Within DFT-r2SCAN, pyrochlore Ru2In2O7 is found to have an E_above_hull of 49 meV per atom, a cohesion energy of 4.83 eV/atom and a D_calc of 7.25 g/cm^3.
Within r²SCAN+rVV10, Bi2AgSe3Cl (P2_1/m) is found to have an average vibrational frequency of the silver atoms of 64 1/cm, an average vibrational frequency of the bismuth atoms of 74 1/cm, an average vibrational frequency of the selenium atoms of 131 1/cm and an average vibrational frequency of the chlorine atoms of 126 1/cm.
Within r²SCAN+rVV10, Pt_Ge (site 2 of 3) in wollastonite-type calcium metagermanate (1 in every 6 substituted) is found to have a cell spin magnetic moment of 2 μ_B and a maximum local spin moment of 0.698 μ_B.
MgZn4Te5 (I-4m2) was studied in DFT-r2SCAN, where its volume equals 29.6 Å3/atom.
PaKCsCl6 (P-31c) was studied in r²SCAN+rVV10, where its E_above_hull equals 53 meV per atom, its cohesion energy equals 4.16 eV/atom, its D_calc equals 3.28 g/cm^3 and its heat of formation with spin-orbit effects included equals -2.333 eV/atom.
Within DFT-r2SCAN, PdSrBaSi3 (Fmmm) is found to have a plasma frequency of 2.90 eV, a square root of the mean-square Fermi velocity of 4.36 ×10⁵ m/s, a product of resistivity and mean free path of 27.5 ×10⁻¹⁶ Ω m², a lowest free-carrier plasma energy of 1.63 eV, a highest plasma frequency ω_p in any direction of 3.50 eV and a best-axis ρλ of 19.4 ×10⁻¹⁶ Ω m².
laitakarite (Bi4Se3) (R-3m) (+2% biaxial strain in the (10-10) plane) was studied in vdW-DF3-opt1, where its volume equals 30.5 Å3/atom. In experiments on unstrained Bi4Se3 (R-3m), the volume is 30.08 Å³/atom (diffraction).
Tl5Se2I (I4/mcm) was studied in r²SCAN+rVV10, where its electron band mass equals 0.33 m0.
MgCaPCl (R-3m) was studied in rVV10, where its hole effective mass (harmonic mean over directions) equals 0.626 m0, its G_H equals 22.25 GPa, its E_Hill equals 55.38 GPa, its stiffness matrix element C11 equals 87.85 GPa and its stiffness matrix element C12 equals 32.64 GPa.
Within DFT-r2SCAN, NbScC (Pmmn) (remark: metallic, and in good metals electrons carry most of the heat) is found to have a Pugh's ratio B/G of 1.52, a speed of sound (longitudinal) of 6.67 km/s, a transverse wave speed c_T of 3.95 km/s, a mean sound velocity v_m of 4.38 km/s, a T_D of 520 K and a minimum lattice thermal conductivity of 1.3 W/(m K).
Within DFT-r2SCAN, TiNbCAs (P63mc) is found to have a plasma frequency of 2.55 eV, a square root of the mean-square Fermi velocity of 4.12 ×10⁵ m/s, a product of resistivity and mean free path of 35.6 ×10⁻¹⁶ Ω m², a lowest free-carrier plasma energy of 2.46 eV, a highest plasma frequency ω_p in any direction of 2.72 eV and a best-axis ρλ of 35.5 ×10⁻¹⁶ Ω m².
Sr2PdIn6 (P-3m1) was studied in DFT-r2SCAN, where its N_4d(E_F) of Sr in states/(eV·Sr atom) equals 0.48, its N_4d(E_F) of Pd in states/(eV·Pd atom) equals 0.29, its N_5s(E_F) of In in states/(eV·In atom) equals 0.081 and its N_5p(E_F) of In in states/(eV·In atom) equals 0.39.